DFT results

According to DFT-r2SCAN, Ba2O10Ru3 [C2/m, No. 12] (at 600 K) has a median phonon MFP for thermal transport of 4.0 nm, a median group speed of heat-conducting phonon modes of 2.3 km s⁻¹ and a median phonon lifetime (heat-carrying modes) of 1.8 ps.
At the DFT-r2SCAN level, the Ta–Al complex (TaZr–AlZr) in monoclinic O2Zr [P21/c, No. 14] (remark: the host may rearrange around Al_Zr–Ta_Zr(+2); the host may rearrange around Al_Zr(+1)) shows a complex binding energy (> 0 is attractive) for Al_Zr^1+ + Ta_Zr^1+ -> (Al_Zr-Ta_Zr)^2+ of 0.01 eV.
At the r2SCAN + spin-orbit coupling level, ordered V3Sn0.5Ge0.5 [Amm2, No. 38] shows a spin part of the magnetisation of 0.20 T.
According to r2SCAN+U, YCr3(BO3)4 [R32] has a bulk modulus divided by modulus of rigidity of 2.57, a longitudinal elastic wave velocity (vl) of 8.45 km s⁻¹, a transverse acoustic velocity of 4.28 km s⁻¹, a Debye sound velocity vD of 4.80 km s⁻¹, a ΘD of 670 K and a κ_min of 2.1 W/mK.
At the DFT-HSE06 level, monoclinic CLi2O3 shows a calculated band-gap energy of 7.20 eV. In the lab, CLi2O3 (C2/c) shows an optical gap of 7.5 eV (roughly, between 7.1 and 7.6 eV by the onset's assumed shape, at 295 K, by reflection electron energy loss spectroscopy).
At the r2SCAN shifted to the HSE06 gap level, RbLuP2S6 [P-1] shows an E_onset (direct absorption, α = 1/μm) of 3.75 eV, a calculated optical absorption onset relative to Eg of 0.11 eV, an E_onset (direct absorption, α = 10/μm) of 4.20 eV, a linear absorption coefficient (direct transitions, 589 nm) of 0.00 per μm and a η_max of an ideal 0.5 μm thick solar cell (direct transitions only) of 0.4 %.
According to r2SCAN+U, apatite-type Ba5FMn3O12 has an E_above_hull of 15 meV atom⁻¹ and a calculated density of 4.99 g/cm3.
At the DFT-HSE06 level, PbZn2O4 [Imma] shows a calculated Eg (direct) of 1.80 eV, a calculated E_gap with SO coupling of 1.82 eV, a calculated density of 7.76 g/cm3 and an energy relative to competing phases of 35 meV atom⁻¹.
According to DFT-r2SCAN, Ni2Ti5ZnZr2 [P4/mbm, No. 127] has an interband ε2 at 0.5 eV of 72, an interband ε2 at 0.75 eV of 54, an interband ε2 at 1 eV of 43, an interband ε2 at 1.25 eV of 35, an interband ε2 at 1.5 eV of 29 and an interband ε2 at 2 eV of 24.
According to DFT-r2SCAN, MnMoTa2 [Fm-3m, No. 225] has an average Ta Bader charge of 0.63 e, an average Mo Bader charge of -0.74 e and an average Mn Bader charge of -0.53 e.
At the r2SCAN-L level, MoPt2S6 [C2/m, No. 12] shows an electronic DOS in a window of about ±0.2 eV centered on the Fermi energy of 0.196 states/eV per atom, a spin polarization P close to the Fermi level of 91.71 % and a largest single-site spin moment (m_max) of 1.665 μ_B.
According to HSE06 + spin-orbit coupling, electrons in K2SnAs2S6 [P-3] has a (S²σ/τ)_max at T = 300 K of 3.1 ×10¹⁰ W/(m K² s), a (S²σ/τ)_max at T = 600 K of 8.6 ×10¹⁰ W/(m K² s) and a (S²σ/τ)_max at T = 900 K of 15 ×10¹⁰ W/(m K² s).
At the r2SCAN+rVV10 with HSE06 band edges level, Ca incorporated on the Mo sublattice (CaMo) in molybdenite (MoS2) [P63/mmc, No. 194] (in the growth that favours it most) (remark: further charges may be stable) shows a formation energy with the Fermi level at midgap of 4.53 eV.
According to DFT-r2SCAN, S3Sc2 [C2/c, No. 15] has an electron effective mass m* of 0.48 m_e.
At the r2SCAN+rVV10 level, a BaGeF6(11-20) [R-3m]/AlInP2(100) [P-4m2] [zincblende (110)] stack shows a work per unit area to separate the interface into two free surfaces of 0.22 J/m2, a shortest nearest-neighbour distance across the interface of 2.60 Å and an interface dipole potential step ΔV of -0.20 eV.
According to r2SCAN+rVV10, C9H16DyNaO9 [P-1, No. 2] has an electron effective mass at 17° from [110] of 2.5 m_e, an electron effective mass at 16° from [1−10] of 4.3 m_e and an electron effective mass in a direction tilted 2 degrees from the perpendicular to the ab plane of 49 m_e.
According to DFT-r2SCAN, CdTh2N2Se2 [P42/nmc] has an average volume per atom of 22.2 Å^3/atom.
According to r2SCAN0, B2BaCuO5 [C2, No. 5] has an enthalpy of formation of -2.51 eV atom⁻¹.
At the SevenNet-0+D3(BJ) (machine-learned potential) level, C6H18B3Cl6N3Pb3 [R3c, No. 161] shows a Hill-averaged shear modulus GH of 5.51 GPa, a VRH Young's modulus of 14.60 GPa, a c11 of 27.62 GPa, a c12 of 12.10 GPa, a c13 of 7.90 GPa and a c33 of 18.33 GPa.
According to DFT-HSE06, the vacancy–Al complex (VIn–AlGa) in GaInO4Zn [P2/m, No. 10] (an ordered alloy) (remark: the host may rearrange around Al_Ga–v_In(0); Al_Ga–v_In(-2) can rearrange into a lower defect; Al_Ga–v_In can rearrange into a lower defect) has a (2-/0) transition level above the valence band of 1.40 eV and a (2-/0) transition level below the conduction band of 1.59 eV.
According to DFT-r2SCAN, Ag3Pd4Pt [C2/m, No. 12] has a N(EF) with SOC of 1.00 per eV per atom.
At the DFT-r2SCAN level, Ga2La3Pd4 [C2/m, No. 12] shows a spectral extent of optical hyperbolicity of 0.00 eV and an interband ε2 averaged over 800–2500 nm of 41.
According to PET-MAD-S 1.6 (machine-learned potential), LaPdZn [Pnma, No. 62] has a bulk modulus K of 70 GPa.
At the r2SCAN+rVV10 shifted to the HSE06 gap level, Ba2P2Se6 [P21/c, No. 14] shows an E_onset (direct absorption, α = 1/μm) of 3.31 eV, a calculated optical absorption onset relative to Eg of 0.18 eV, an E_onset (direct absorption, α = 10/μm) of 3.44 eV, a linear absorption coefficient (direct transitions, 589 nm) of 0.00 per μm and a η_max of an ideal 0.5 μm thick solar cell (direct transitions only) of 2.2 %.
At the G0W0+BSE level, F3Sc [Pm-3m, No. 221] shows a ground-state direct-exciton binding energy of 2.434 eV, a lowest optically allowed excitonic transition energy of 9.823 eV and an index of refraction at 589 nm (excitons included) of 1.415. As measured, F3Sc (Pm-3m) has a refractive index of 1.4 (single crystal, refractometry at 589 nm).
According to a dielectric-dependent hybrid + spin-orbit coupling, the β-Al0.75Ga1.25O3–β-AlIn0.5Ga0.5O3 heterointerface grown on β-Ga2O3(001) (remark: this method failed a lab check: barrier for holes) has a valence band discontinuity ΔEv (positive if higher in β-Al0.75Ga1.25O3) of -0.116 eV.
According to DFT-r2SCAN, CaLa2Y6 [P-1, No. 2] has a largest sphere-integrated spin magnetic moment of 0.40 μ_B.
According to DFT-PBEsol, BaGeAs2O8 [C2/m] (-3% biaxial strain in the (001) plane) has a lowest optical-branch frequency at the BZ center (negative for an imaginary mode) of 68.06 1/cm, an average high-frequency dielectric constant of 3.430 and a n∞ (orientational average) of 1.852.
According to DFT-r2SCAN, Ga2Mn2Si [P-3m1, No. 164] has a Mn 3d contribution to N(EF) in states per eV per Mn atom of 0.66, a Ga 4s contribution to N(EF) in states per eV per Ga atom of 0.028, a Ga 4p contribution to N(EF) in states per eV per Ga atom of 0.21 and a Si 3p contribution to N(EF) in states per eV per Si atom of 0.15.
According to r2SCAN+SOC, a neutral Hf-on-Ti antisite in HfTiInN [P-3m1] (32-atom cell) has an electronic DOS in a window of about ±0.4 eV centered on the Fermi energy of 0.415 states/eV per atom.
At the DFT-r2SCAN level, BaLa2TeO7 [P21/c] shows a bulk modulus divided by modulus of rigidity of 1.74, a longitudinal elastic wave velocity (vl) of 4.97 km s⁻¹, a transverse acoustic velocity of 2.84 km s⁻¹, a Debye sound velocity vD of 3.15 km s⁻¹, a ΘD of 382 K and a κ_min of 0.98 W/mK.
At the r2SCAN+rVV10 with HSE06 band edges level, La2O2S(0001) [P-3m1]/La2O3(0001) [P-3m1] shows a valence band discontinuity ΔEv (positive if higher in La2O2S) of 0.758 eV and a conduction band discontinuity ΔEc (positive if higher in La2O2S) of -0.433 eV.